DFT results

* CuLi2As [F-43m, cubic]: HSE06 theoretical bandgap 1.43 eV
* magnesium ditantalate [P4_2/mnm, tetragonal], [001] axis strained uniaxially by -0.8%: HSE06@PBE theoretical Eg (direct) 4.832 eV [experimental value: unstrained MgTa2O6 (P42/mnm): band gap = 4.28 eV (absorption edge in optical transmission)]
* ordered In0.5Al0.5P [P3m1, trigonal], -4.5% equibiaxial strain in (0001): PBEsol electron effective mass m* 0.36 m_0
* uranium tetrafluoride oxide [I4/m, tetragonal]: r2SCAN+D4 magnetization M 0.00 μ_B/atom
* Os3WSc2 [P6_3/mmc, hexagonal]: r2SCAN magnetization M 0.00 μ_B/atom
* MoNaO3F [P2_1/m, monoclinic]: HSE06 theoretical minimum direct energy gap 4.99 eV, density 3.75 g/cc, energy relative to the most stable decomposition products -5 meV/atom
* barium hydride nitride [R-3m, rhombohedral], +0.5% equibiaxial strain in (0001): HSE06@PBE theoretical Eg (direct) 2.337 eV
* rock-salt LaS [Fm-3m]: PET-MAD-S 1.6 (machine-learned potential) mean atomic volume 25.6 Å3/atom [experimental value: volume = 24.24 Å³/atom (diffraction)]
* 4H-SiC, doped with 10^20.3 cm⁻³ Al and 10^19.8 cm⁻³ Ge, grown at 2200 °C with anion share 1: HSE06 defect energies in mass action common logarithm of the number of holes per cubic centimeter 19.38, solid solubility as log10(atoms/cm³) 20.30, supersaturation of the dopant -0.00114 eV
* Sn2Cu2Sr [C2/m, monoclinic]: r2SCAN, for the best-conducting or the mean polarisation lowest plasmon energy for the most conductive or the average polarisation 12.57 eV
* Mg2SiS4 [I-42m, tetragonal]: r2SCANh mean atomic volume 23.4 Å3/atom
* GdRb3F6 [P-3m1, trigonal]: r2SCAN+rVV10 (remark: the magnetic order is undecided) magnetization M 0.70 μ_B/atom